Calculated properties

crystal  space group  case  functional  average volume per atom [Å³ per atom]  expt.
Nb4InC2Bi  P-6m2  -  r2SCAN meta-GGA  16.3  -
MgY2Pd3  P4/mmm  -  PET-OMat-S (machine-learned potential)  20.0  -
Nb3Ru  Pm-3n  -  r2SCAN meta-GGA  17.0  -
Nb3Te0.75Au0.25  Pm-3n  random alloy  r2SCAN meta-GGA  18.2  -
MgPbCdCuTe4  P2/m  -  MACE-MPA-0 (machine-learned potential)  29.5  -
MgCd2Cl6  C2/m  -  r2SCAN+rVV10  23.9  -
TlGaTe2  I4/mcm  -  revPBE+D3  29.4  volume 30.48 Å³/atom (diffraction)
Cr0.75Fe2.25C  Pnma  random alloy  r2SCAN meta-GGA  9.8  -
Pd5Pt4  C2/m  -  PET-OMAD-S (machine-learned potential)  14.7  -
Al4BAs3Sb2  R3m  -  r2SCAN+D3(BJ)-ATM  23.4  -
La2OSe2  Cmc21  -  DFT (PBEsol)  24.3  -
La3PdAg  P-1  -  r2SCAN meta-GGA  29.0  -
Li2GaMoF8  Cmmm  -  r2SCAN+U  11.2  -
Y3Pd2In3  P-62m  -2.4% biaxial strain parallel to (0001)  r2SCAN+D3(BJ)  22.6  -
Mg2In9Sn  P4/mmm  -  r2SCAN meta-GGA  25.1  -
U3Co2Ge7  Cmmm  -  r2SCAN meta-GGA  18.2  -
Sc3Ni2Ag  P4/mmm  -  MACE-MPA-0 (machine-learned potential)  17.4  -
Be15HgGe16P32  P-4  -  HSE06 hybrid DFT  17.7  -
Pt5Ge  C2/m  -  HSE06 hybrid DFT  15.2  -
Zr5As3O  P63/mcm  -  DFT (PBEsol)  16.6  -
ordered In0.25Ga0.25Al0.5Sb  C2/m  -  DFT (PBEsol)  24.2  -
ScAuGa  P-62m  -  r2SCAN meta-GGA  18.2  -
TiTaRuCo3  R3m  -  r2SCAN meta-GGA  12.9  -
Ta4Os2NiPdSn4  I-4  +3% biaxial strain parallel to (001)  r2SCAN meta-GGA  20.1  -
V3Mo2  R-3m  -  PET-OMat-S (machine-learned potential)  14.3  -
La2Ir4GeSi3  P-4m2  -3.6% biaxial strain in the (001) plane  PET-OMat-S (machine-learned potential)  17.5  -
Ca2YZn6  P6/mmm  -  r2SCAN meta-GGA  20.9  -
In3Ga3Bi  R-3  -  r2SCAN meta-GGA  24.2  -
MoPt2-type VPt2  Immm  -1.5% biaxial strain parallel to (010)  SG4  14.0  unstrained VPt2 (Immm): volume 14.39 Å³/atom (diffraction)
TlHg5Br11  C2/m  -  r2SCAN+rVV10  31.1  -
Mg2ZrIn  P4/mmm  -  r2SCAN meta-GGA  21.4  -
BaPdPO6  P312  -  DFT (PBEsol)  13.4  -